First-principles data

Compound	Space group	System	Theory	Remark	Result	measured
Sr3Ti2VO8	P-3m1	-	r2SCAN+U	-	EFG tensor eigenvalue Vzz for Ti -6.11 ×10²¹ V/m²; EFG asymmetry parameter η at the Ti site 0.00; absolute value of the nuclear quadrupole coupling constant of titanium 36.5 MHz; highest Ti NQR frequency 7.82 MHz; EFG tensor eigenvalue Vzz for V -1.32 ×10²¹ V/m²; EFG asymmetry parameter η at the V site 0.00	-
AgZn2Al3	Cmc21	-	DFT (r2SCAN)	-	hyperbolic bandwidth 0.00 eV; mean ε2 over 800–2500 nm (interband only, no Drude term) 55	-
ordered ZnSe0.2S0.6Te0.2	Cm, no. 8	-	DFT (PBEsol)	-	electron effective mass m* 0.13 m_0	-
Mg3ZnO4	Cm	-	DFT (r2SCAN)	signs depend on the cell's orientation	linear electrooptic coefficient r51 (ionic term) -1.19 pm/V; linear electrooptic coefficient r13 (ionic term) -1.06 pm/V; linear electrooptic coefficient r11 (ionic term) -0.96 pm/V; linear electrooptic coefficient r33 (ionic term) 0.51 pm/V; linear electrooptic coefficient r62 (ionic term) 0.48 pm/V; linear electrooptic coefficient r21 (ionic term) 0.45 pm/V	-
AlTi2N3	R3m, no. 160	-	DFT (r2SCAN)	-	atomic volume 9.9 Å³/atom	-
CaAgAs	P21/m, no. 11	-	DFT (r2SCAN)	-	atomic volume 21.4 Å³/atom	CaAgAs (P-62m): volume = 21.32 Å³/atom (diffraction)
Y2Sn2O5S2	I4/mmm, no. 139	-	r2SCAN+rVV10	-	formation energy from the elements -2.36 eV atom⁻¹	-
Al2TiSn3Ta2O16	P2	-	DFT (r2SCAN)	-	formation energy from the elements -2.67 eV atom⁻¹	-
Ra3IrO6	C2/m, no. 12	-	r2SCAN shifted to the HSE06 gap	-	theoretical optical absorption onset relative to Eg 0.34 eV; photon energy at which the direct absorption coefficient reaches 10 μm⁻¹ 2.40 eV; direct contribution to the absorption coefficient at 589 nm 0.45 per μm; ideal solar cell efficiency for a 0.5 μm thick absorber with direct absorption only 16.0 %	-
Y7Au2S2	Imm2, no. 44	-	DFT (r2SCAN)	-	average net Bader charge per Y atom 1.34 e; average net Bader charge per Au atom -2.83 e; average net Bader charge per S atom -1.72 e	-
SrSc2S4	Pnma, no. 62	neutral vacancy on the Sc sublattice (V_Sc), 4c site (0.06, 0.25, 0.39), under Sc-rich conditions	DFT (r2SCAN)	-	defect formation energy (no ionic relaxation) 9.82 eV	-
Mg5S3Se2	Cm	+2.4% biaxial strain in the (001) plane	DFT (r2SCAN)	-	maximum distance from Mg to its first-shell neighbors 2.598 Å; ε⊥ (normal to the (001) plane) -2.944 %	-
Nb9Co4Ge	I4/mcm, no. 140	-	DFT (r2SCAN)	-	magnetic moment 0.00 μB per atom	-
GaRuO4	P21/c	-	DFT (r2SCAN)	-	calculated density 6.29 g/cm^3; cohesive energy 4.88 eV atom⁻¹	-
CuCrF5	C2/m	-	r2SCAN+U	-	absolute value of the nuclear quadrupole coupling constant of chromium 3.95 MHz; highest Cr NQR frequency 2.00 MHz	-
Cs2TcI4Br2	C2/m, no. 12	-	r2SCAN+rVV10	-	energy above the convex hull 39 meV atom⁻¹; cohesive energy 2.97 eV atom⁻¹; calculated density 4.89 g/cm^3; energy of formation including the spin-orbit interaction -1.075 eV atom⁻¹	-
TlAgCoBr4	I-4, no. 82	-	r2SCAN+U+rVV10	-	ab-plane effective electron mass 19 m_0	-
SrCrHO2	P4/mmm, no. 123	-	r2SCAN shifted to the HSE06 gap	-	theoretical optical absorption onset relative to Eg 0.64 eV; photon energy at which the direct absorption coefficient reaches 10 μm⁻¹ 3.38 eV; direct contribution to the absorption coefficient at 589 nm 0.00 per μm; ideal solar cell efficiency for a 0.5 μm thick absorber with direct absorption only 3.3 %	-
NbSe2Br2	C2/m, no. 12	T = 600 K	r2SCAN+rVV10	-	lattice component of thermal conductivity (κl) 1.8 W/m·K; monoisotopic lattice thermal conductivity 1.8 W/m·K; lattice thermal conductivity of a polycrystal with 100 nm grains 1.3 W/m·K; thermal diffusivity of the lattice 1.1 mm²/s; ρc_v 1.58 MJ/(m³ K); heat-capacity-weighted phonon–phonon linewidth in per cent of frequency 3.4	-
Fm-3m MgO(100) with a Cmcm ZrSi2(010) overlayer	-	-	r2SCAN+rVV10	-	shortest interatomic distance across the interface 1.96 Å	-
ordered Hg0.25Zn0.75S0.5Se0.5	Pmm2, no. 25	-	BEEF-vdW	-	atomic volume 23.9 Å³/atom	-
NaAlOS	Pmc21, no. 26	-	DFT (r2SCAN)	-	valence-band separation Ev1 − Ev2 0.00 eV	-
In2GeSe	I-42d, no. 122	holes	r2SCAN with spin–orbit coupling	The undoped crystal's own electrons and holes change the coefficient by 10 μV/K or more up to 10¹⁸ per cm³ at 300 K, up to 10¹⁹ at 600 K and up to 10²⁰ at 900 K, and the second set's often at heavier doping and lower temperature too. Those values, of which some even have their sign reversed, hang on the gap, and on giving electrons and holes the same relaxation time. r2SCAN usually makes a gap too narrow. HSE06 gives these bands a gap of 0.43 eV	S at carrier concentration 1e+18 cm⁻³ and T = 600 K -81 uV/K; S at carrier concentration 1e+19 cm⁻³ and T = 600 K 287 uV/K; S at carrier concentration 1e+20 cm⁻³ and T = 600 K 277 uV/K; S at carrier concentration 1e+21 cm⁻³ and T = 600 K 114 uV/K	-
AgSnF5	C2/c, no. 15	electrons as charge carriers	r2SCAN with spin–orbit coupling	-	(PF/τ)_max (300 K) 3.1 ×10¹⁰ W/(m K² s); (PF/τ)_max (600 K) 8.5 ×10¹⁰ W/(m K² s); (PF/τ)_max (900 K) 15 ×10¹⁰ W/(m K² s)	-
PaTcH5	Immm	-	DFT (r2SCAN)	-	bare plasma frequency ωpl 1.92 eV; vF,rms 2.50 ×10⁵ m/s; λ × ρ0 36.9 ×10⁻¹⁶ Ω m²; ωp,min 0.86 eV; ħω_p (max) 2.71 eV; ρ × λ (best axis) 20.4 ×10⁻¹⁶ Ω m²	-
Na3Ba2B6O12F	P63/m, no. 176	-	hybrid DFT (HSE06)	-	theoretical direct band gap 6.58 eV; theoretical band gap with SOC 6.44 eV	-
Pb3Cd2S5	C2/m, no. 12	-	DFT (r2SCAN)	-	atomic volume 24.2 Å³/atom	-
Ag2MgSiS4	I-4, no. 82	-	DFT (r2SCAN)	-	shear elastic modulus 16.8 GPa; Young's modulus E 46.4 GPa; Poisson's coefficient ν 0.38; calculated density 3.80 g/cm^3; K 62.8 GPa; Ranganathan–Ostoja-Starzewski anisotropy index 0.51	-
MgBeSn2P4	I-4, no. 82	substitutional Pr impurity at the Mg site (Pr_Mg)	r2SCAN with HSE06 band edges	-	emission FWHM at room temperature for hole capture in charge state -1 0.45 eV	-
ordered Hf0.5Ti0.5Pd7	P4/mmm, no. 123	-	DFT (r2SCAN)	-	absorption cross section per particle volume (C_abs/V) for a small sphere immersed in water, 400 to 700 nm 13 μm²/μm³; absorption cross section per particle volume (C_abs/V) for a small sphere immersed in water, 700 to 1350 nm 4.2 μm²/μm³	-
Ce2Ni7P4	Pmn21	-	DFT (r2SCAN)	-	shear elastic modulus 69.3 GPa; Young's modulus E 180 GPa; Poisson's coefficient ν 0.30; calculated density 7.65 g/cm^3; K 150 GPa; Ranganathan–Ostoja-Starzewski anisotropy index 0.05	-
ordered Mg0.25Zn0.75S0.5Se0.5	Cmm2, no. 35	-	DFT (PBEsol)	-	electron effective mass m* 0.15 m_0	-